First-principles data

[GGA-PBE] C1 O2 Sn2, two-dimensional crystal: electron affinity = 6.1 eV
[LAK] Na1 P1 Sr1 (P-62m): volume = 25 Å³/atom
[r²SCAN] Ca1 Na1 P1 (F-43m): density = 2.02 g/cm³, energy above competing phases = -46 meV/atom, cohesive energy = 3.18 eV/atom
[time-dependent LDA] vacancy-ordered double perovskite Cs2TiCl6: main peak of electron energy loss by TDDFT = 22.7 eV
[PBE+rVV10L+U] wurtzite ZnS (P63mc): volume = 19 Å³/atom; vs expt.: volume 19.81 Å³/atom (diffraction)
[r2SCAN+rVV10] Na2LiGa3I12 (P212121): energy of formation = -0.8 eV/atom
[RPBE against the same mixture] Lu1 Nb1 O6 Pb2 (R3), compare: mixture: energy in RPBE above the mixture of its competing phases = 41 meV per atom
[perturbation theory for the dielectric response (r2SCAN)] P2 Pt1 Rb2 (Cmcm): electronic permittivity behind the polarons = 7.01